Formula, Space group, System, experimental value, Theory, Result
GaInSbSe2, R-3m, -, -, r2SCAN+rVV10, cell volume per atom 28.8 Å3/atom
Li5NS, P63/mmc, -, -, HSE06, theoretical lowest direct bandgap 3.93 eV
Br4ClO3Y, Pc, -, -, r2SCAN+rVV10, theoretical lowest direct bandgap 1.90 eV
Li3NbS4, P-43m, -, -, HSE06, theoretical lowest direct bandgap 3.35 eV
YRu2Si2, I4/mmm, -, -, r2SCAN+rVV10, net magnetization 0.00 μ_B/atom
Li2O3Re, C2/m, -, -, r²SCAN, mass density 7.92 g/cm^3; decomposition energy (negative if stable) 7 meV atom⁻¹; atomization energy per atom 5.16 eV per atom
KLi2Sb, Fm-3m, -, -, PBE, mass density 3.08 g/cm^3; decomposition energy (negative if stable) 78 meV atom⁻¹; atomization energy per atom 2.20 eV per atom
TaP, I41md, at 8 GPa, "TaP (I41md) at ambient pressure: band gap 0 eV (metallic, no gap)", r²SCAN, theoretical E_g 0.00 eV
BaNb7O9, P4/mmm, -, -, PBE, net magnetization 0.00 μ_B/atom
Pt2Sn3, P63/mmc, -, -, r²SCAN, "near-Fermi-level density of states (DOS, window half-width ≈ 0.4 eV) 0.302 states/eV per atom"
ordered Cd0.75Hg0.25S0.75Se0.25, P3m1, -, -, PBEsol, Hill shear modulus 16.18 GPa; modulus of elasticity (Hill average) 44.44 GPa; elastic modulus C11 81.82 GPa; elastic modulus C12 50.54 GPa
rock-salt strontium monoselenide, Fm-3m, +3% biaxial strain in the (001) plane, "unstrained SrSe (NaCl type, Fm-3m): smallest direct gap 4.47 eV (single crystal, 2 K, direct gap at X point)", HSE06@PBE, theoretical smallest valence-to-conduction band gap at the same k-point 3.686 eV
D022 vanadium trialuminide, -, -, -, PW91, "near-Fermi-level density of states (DOS, window half-width ≈ 0.2 eV) 0.205 states/eV per atom; mean Fermi velocity ⟨v_F⟩ 2.119 10⁵ m/s"
BaO6PdSe2, C2/c, -, -, r2SCAN+rVV10, cell volume per atom 16.8 Å3/atom
trigonal yttrium oxide sulfide, -, -, -, r2SCAN+rVV10, E_form -3.57 eV per atom
AuRbSSe, Pmc21, -, -, r2SCAN+rVV10, theoretical E_g 1.20 eV
CdTi, P4/nmm, +1% biaxial strain in the (001) plane, -, r²SCAN, "near-Fermi-level density of states (DOS, window half-width ≈ 0.2 eV) 0.589 states/eV per atom; mean Fermi velocity ⟨v_F⟩ 3.562 10⁵ m/s; orientationally averaged unscreened plasma frequency 4.169 eV; intraband plasma frequency ω_p (E ∥ ab) 4.363 eV; intraband plasma frequency ω_p (E ∥ c) 3.751 eV; product of resistivity and electron mean free path, averaged over directions 15.61 10⁻¹⁶ Ω m²"
PaPtTl, F-43m, -, -, PBEsol, E_form -0.42 eV per atom
aluminium arsenide, -, +3% uniaxial strain along [110], -, LDA, strain energy 6.508 meV atom⁻¹; uniaxial stress σ (positive in tension) 3.076 GPa
D022 hafnium trialuminide, -, -, -, PBEsol with the coupling to phonons, γ 3.52 mJ/(mol K²)
CsRbSnI6, P4212, -, -, r2SCAN+rVV10, theoretical lowest direct bandgap 0.62 eV
Cs5Te3, I4/m, -, -, HSE06, theoretical lowest direct bandgap 1.23 eV
calcium magnesium tungstate, Fm-3m, -, -, PBEsol0, theoretical smallest valence-to-conduction band gap at the same k-point 4.934 eV
"negatively charged NV center with three side-site silicon atoms in diamond strained by (+0.8%, +0.8%, 0%) with carbon-13 at 0.7% and silicon-29 at 10% abundance", -, -, -, "PBE (216 sites) and PyCCE", nuclear-spin memory qubits per defect center 0.480; FID time T2* 2.61 µs; Hahn-echo T2 1.41 ms